Values from experiment

## Sr3V2O8 (R-3m, hexagonal axes, 39 atoms per cell, powder, 295 K, X-ray diffraction)
Experimental results
cell volume V: 550.2 Å³, or 14.11 Å³ per atom

## ScBr3 (BiI3 type, R-3, hexagonal axes, 24 atoms per cell)
Experimental results
cell volume V: 721.4 Å³, or 30.06 Å³ per atom

## YCrO3 (orthorhombic distorted perovskite, Pnma, Z = 4, 300 K, Pnma setting, powder X-ray diffraction)
Experimental results
cell volume V: 218.9 Å³, or 10.95 Å³ per atom

## ErCrO3 (Pnma, Z = 4, diffraction)
Experimental results
cell volume V: 216.6 Å³, or 10.83 Å³ per atom

## Rb2SbBr6 (K2PtCl6 type, Fm-3m, Z = 4)
Experimental results
cell volume V: 1215 Å³, or 33.74 Å³ per atom

## Ba4GaN3O (Pbca, Z = 8, 293 K, diffraction)
Experimental results
cell volume V: 1586 Å³, or 22.03 Å³ per atom

## Ni2TaGa (Cu2MnAl type, Fm-3m, Z = 4)
Experimental results
cell volume V: 208.8 Å³, or 13.05 Å³ per atom

## NbCoSn (F-43m, Z = 4)
Experimental results
cell volume V: 211.3 Å³, or 17.61 Å³ per atom

## Cr2Te3 (trigonal Cr2S3 type, P-31c, 20 atoms per cell, third of three samples)
Experimental results
cell volume V: 485 Å³, or 24.25 Å³ per atom

## HfB12 (Fm-3m, Z = 4)
Experimental results
cell volume V: 401.5 Å³, or 7.72 Å³ per atom

## PuS (Fm-3m, Z = 4, diffraction)
Experimental results
cell volume V: 169.7 Å³, or 21.21 Å³ per atom

## BaTiO3 (cubic perovskite, Pm-3m, 5 atoms per cell, above 200 C)
Experimental results
cell volume V: 64.58 Å³, or 12.92 Å³ per atom

## CrAs (Pnma, Z = 4, powder X-ray diffraction)
Experimental results
cell volume V: 121.7 Å³, or 15.22 Å³ per atom

## ZnCr2S4 (spinel, Fd-3m, Z = 8)
Experimental results
cell volume V: 995.8 Å³, or 17.78 Å³ per atom

## MnNi2Sn (Fm-3m, Z = 4, diffraction)
Experimental results
cell volume V: 221.7 Å³, or 13.85 Å³ per atom

## C14H8N2O6U (P-1, 31 atoms per cell, 293 K, diffraction)
Experimental results
cell volume V: 354.4 Å³, or 11.43 Å³ per atom

## CaTe (Fm-3m, 8 atoms per cell, powder, X-ray diffraction)
Experimental results
cell volume V: 257.6 Å³, or 32.20 Å³ per atom

## PrCu3Ru4O12 (Im-3, Z = 2, 295 K, powder X-ray diffraction)
Experimental results
cell volume V: 415.6 Å³, or 10.39 Å³ per atom

## Pr2O3 (trigonal, P-3m1, 5 atoms per cell)
Experimental results
cell volume V: 77.48 Å³, or 15.50 Å³ per atom

## LiC5O4N4H7 (P1, Z = 1, 293 K, diffraction)
Experimental results
cell volume V: 197.5 Å³, or 9.40 Å³ per atom

## Te2Pb3Br2O6 (C2/m, Z = 4, 296 K, diffraction)
Experimental results
cell volume V: 1031 Å³, or 19.83 Å³ per atom

## C (hexagonal, P63/mmc, 4 atoms per cell)
Experimental results
cell volume V: 35.11 Å³, or 8.78 Å³ per atom

## HfV2 (Fd-3m, 24 atoms per cell, diffraction)
Experimental results
cell volume V: 397.1 Å³, or 16.54 Å³ per atom

## K2IrCl6 (Fm-3m, 36 atoms per cell)
Experimental results
cell volume V: 930 Å³, or 25.83 Å³ per atom

## BiOF (PbFCl type, P4/nmm, Z = 2)
Experimental results
cell volume V: 87.47 Å³, or 14.58 Å³ per atom

## ZrCl3 (P63/mcm, Z = 2, powder, Guinier X-ray diffraction)
Experimental results
cell volume V: 216.5 Å³, or 27.06 Å³ per atom

## Ca4In2N (I41/amd, Z = 4, powder diffraction)
Experimental results
cell volume V: 701.4 Å³, or 25.05 Å³ per atom

## C7H13N3 (P-1, 46 atoms per cell, 213 K, diffraction)
Experimental results
cell volume V: 377.6 Å³, or 8.21 Å³ per atom

## YNi2 (MgCu2 type (C15), Fd-3m, 24 atoms per cell)
Experimental results
cell volume V: 371.4 Å³, or 15.47 Å³ per atom

## Hf (hexagonal, P63/mmc, 2 atoms per cell)
Experimental results
cell volume V: 45.28 Å³, or 22.64 Å³ per atom

## TiSe2 (octahedral, P-3m1, 3 atoms per cell)
Experimental results
cell volume V: 64.98 Å³, or 21.66 Å³ per atom

## EuTe (NaCl type, Fm-3m, 8 atoms per cell, 298 K)
Experimental results
cell volume V: 286.7 Å³, or 35.84 Å³ per atom